Compound, Symmetry, System, Method, Result, experimental value
h-boron nitride, P6_3/mmc, carbon dopant on a nitrogen site complexed with a carbon dopant on a boron site, DFT-HSE06, binding energy (positive if they attract) (Fermi level at the valence band's top) 0.94 eV; binding energy (positive if they attract) (Fermi level at mid-gap) 2.87 eV; binding energy (positive if they attract) (Fermi level at the conduction band's bottom) 1.00 eV; binding energy (positive if they attract) (between neutral defects) 4.06 eV, -
cubic BSb (boron antimonide), F-43m, -, "r²SCAN with independent particles and G0W0's gap, at long wavelengths", long-wave birefringence by independent particles 0.000; long-wave refractive index by independent particles 3.14, -
orthorhombic BeN4SrTh2, Cmcm, -, DFT-r2SCAN, electron mass (along a) 0.45 m_e; electron mass (along b) 0.65 m_e; electron mass (along c) 1.0 m_e, -
orthorhombic AlBaLa, Cmcm, -, DFT-r2SCAN, magnetic moment 0.0 μB/atom, -
BaI2O6, C2/c, "(010) surface, 7.9 Å film", DFT-PBEsol, surface ionization energy 6.7 eV, -
rhombohedral S2TlTm, R-3m, calculated at 300 K, r²SCAN+rVV10, lattice thermal conductivity 2.0 W/(m K); isotopically pure lattice thermal conductivity 2.0 W/(m K); lattice thermal conductivity in 100 nm grains 1.6 W/(m K); lattice thermal diffusivity 1.3 mm²/s; isochoric heat capacity 1.57 MJ/(m³ K); heat capacity weighted anharmonic linewidth percent of frequency 3.9, -
orthorhombic C2VW, Pmm2, -, DFT-r2SCAN, volume 10 Å³/atom, -
tetragonal AlAs4Ga2In, P-42m, -, DFT-PBEsol, volume 24 Å³/atom, -
trigonal BaLi2Se2, P-3m1, -, DFT-PBEsol, hole mass (harmonic mean over directions) 0.534 m_e; shear modulus (Hill average) 23.12 GPa; Young's modulus (Hill average) 57.12 GPa; elastic constant C11 60.54 GPa; elastic constant C12 17.16 GPa, -
hexagonal CGeHfZr, P-6m2, "tungsten dopant on a zirconium site, sublattice concentration 1/8", DFT-HSE06, density of states within about 0.4 eV of the Fermi level 0.321 states/eV per atom, -
Cu2CdSnTe4(001) [I-42m] with a LiH(100) [Fm-3m] overlayer, -, -, r²SCAN+rVV10, work of separation 0.512 J/m²; shortest distance across 1.62 Å; interface dipole -1.11 eV, -
monoclinic P2PtS3Y6, C2/m, -, DFT-r2SCAN, mean Bader charge (Y) 1.81 e; mean Bader charge (Pt) -2.13 e; mean Bader charge (P) -1.99 e; mean Bader charge (S) -1.58 e, -
BaCaCdP2, Cmc21, -, SG4, volume 26 Å³/atom, -
CsCl-type ammonium chloride, P-43m, -, revPBE+D3, isotropic shear modulus 16.1 GPa; isotropic Young's modulus 40.2 GPa; isotropic Poisson's ratio 0.252; elastic constant C11 48.6 GPa; elastic constant C12 16.2 GPa; elastic constant C13 16.2 GPa, -
rhombohedral SSeZn2, R3m, "aluminum dopant on a zinc site, Wyckoff position 3a (0, 0, 0)", DFT-HSE06, transition level above valence band (+1/0) 2.58 eV; transition level below conduction band (+1/0) 0.03 eV, -
rhombohedral BiRbSSe, R3m, -, r²SCAN+rVV10, field gradient Vzz (Rb) -5.22 ×10²¹ V/m²; field gradient's asymmetry (Rb) 0.00; quadrupole coupling size (Rb) 16.9 MHz; highest NQR line (Rb) 8.43 MHz; field gradient Vzz (Bi) 1.53 ×10²¹ V/m²; field gradient's asymmetry (Bi) 0.00, -
Ti2MoPd3Ge3, Amm2, -, HSE03, density of states within about 0.2 eV of the Fermi level 0.560 states/eV per atom, -
Li4TaN3, Ibca, -, DFT-r2SCAN, electron Frohlich coupling 1.72; electron polaron binding 138 meV; electron polaron mass 1.7 m_e; mean longitudinal polar phonon 79 meV, -
CoPd2ZrO6, P-1, -, DFT-r2SCAN, magnetic moment 0.0 μB/atom, -
trigonal AcO8P2Sc, P-3m1, -, DFT-r2SCAN, hole mass (in the ab plane) 1.4 m_e, -
monoclinic Cl6CrRh, C2, -, r²SCAN+U+rVV10, field gradient Vzz (Cr) 0.51 ×10²¹ V/m²; field gradient's asymmetry (Cr) 0.08; quadrupole coupling size (Cr) 1.86 MHz; highest NQR line (Cr) 0.933 MHz; field gradient Vzz (Rh) -0.159 ×10²¹ V/m²; field gradient's asymmetry (Rh) 0.77, -
NiCu2Al3, Cmmm, -, DFT-r2SCAN, volume 13 Å³/atom, -
cubic As6Co7Mn4, Im-3m, -, DFT-r2SCAN, site moments (Mn) 4.06 μB; site moments (As) -0.03 μB, -
TiNiGe, P-62m, at 20 GPa, N12, density of states within about 0.2 eV of the Fermi level 0.598 states/eV per atom, -
tetragonal Ni4Si4Sr, P4_2/nmc, -, DFT-r2SCAN, quadrupole coupling size (Ni) 5.32 MHz; highest NQR line (Ni) 2.66 MHz; field gradient Vzz (Si) -3.10 ×10²¹ V/m²; field gradient's asymmetry (Si) 0.27, -
BaCdPF, P4/nmm, temperature: 300, DFT-r2SCAN, lattice thermal conductivity along c at 300 K by the Boltzmann equation in r2SCAN 2.86 W/(m K), -
triclinic BF3Na2O4S, P-1, calculated at 300 K, DFT-r2SCAN, lattice thermal conductivity 1.1 W/(m K); isotopically pure lattice thermal conductivity 1.1 W/(m K); lattice thermal conductivity in 100 nm grains 1.0 W/(m K); lattice thermal diffusivity 0.45 mm²/s; isochoric heat capacity 2.38 MJ/(m³ K), -
orthorhombic BaPd, Cmcm, -, DFT-r2SCAN, mean linear thermal expansion (100 K) 15.5 ppm/K; mean linear thermal expansion (200 K) 16.8 ppm/K; mean linear thermal expansion (300 K) 17.0 ppm/K; mean linear thermal expansion (400 K) 17.1 ppm/K; mean linear thermal expansion (500 K) 17.2 ppm/K, -
orthorhombic RuYZn, Imma, -, DFT-r2SCAN, nearest neighbours (Zn–Zn) 2.62 Å; nearest neighbours (Ru–Zn) 2.66 Å; nearest neighbours (Y–Ru) 3.09 Å, -
Y2LuGaN, P4/mmm, -, DFT-HSE06, density of states within about 0.2 eV of the Fermi level 0.329 states/eV per atom, -
hexagonal Al3Ga3Zn, P6_3/m, -, DFT-r2SCAN, colour CIELAB (L*) 99; colour CIELAB (a*) 0.00; colour CIELAB (b*) 0.00; colour CIELAB (C*) 0.00, -
tetragonal EuIr2Si2, I4/mmm, -, AM05, longitudinal speed of sound 5.04 km/s; transverse speed of sound 3.00 km/s; Debye temperature 387 K, "Debye temperature = 270 K (single crystal, calorimetric, low-temperature specific heat)"